Simulation summary

Experimentally, YTaN2O (alloy, Pnma) has a band gap of 2.1 eV (diffuse reflectance). YTaN2O (P4mm) was studied in TPSSh, where its theoretical smallest valence-to-conduction band gap at the same k-point equals 2.335 eV. In experiments on unstrained BaZrO3 (cubic perovskite, Pm-3m), the smallest direct gap is 4.86 eV (UV-visible transmittance). Within QSGW, cubic barium zirconate (Pm-3m) (-1% [001] uniaxial strain) is found to have a theoretical smallest valence-to-conduction band gap at the same k-point of 5.945 eV. Experimentally, YVO4 (zircon, I41/amd) has a band gap of 3.8 eV (single crystal, optical absorption and reflectance). Within HSE, scheelite-type yttrium orthovanadate (I41/a) is found to have a theoretical smallest valence-to-conduction band gap at the same k-point of 4.344 eV. Cs6O2ClBr (Cmmm) was studied in HSE, where its theoretical smallest valence-to-conduction band gap at the same k-point equals 1.710 eV. Experiment gives unstrained HgSe (F-43m) a band gap of 0.0 eV (zero-gap material). cinnabar-type mercury selenide (+3% biaxial strain in (11-20), no Poisson relaxation) was studied in r2SCAN+D3(BJ)-ATM, where its theoretical smallest valence-to-conduction band gap at the same k-point equals 1.400 eV. Within r2SCAN0, HfTiS4 (P-3m1) (+3.6% biaxial strain in the (0001) plane) is found to have a theoretical smallest valence-to-conduction band gap at the same k-point of 1.936 eV. Within HSE, FrKAgAuTe2 (P3m1) is found to have a theoretical smallest valence-to-conduction band gap at the same k-point of 0.182 eV. Within HSE, Cu4ScInAl2S4Se4 (C2) (biaxial ε_∥ = -2%, (100) plane) is found to have a theoretical smallest valence-to-conduction band gap at the same k-point of 2.029 eV.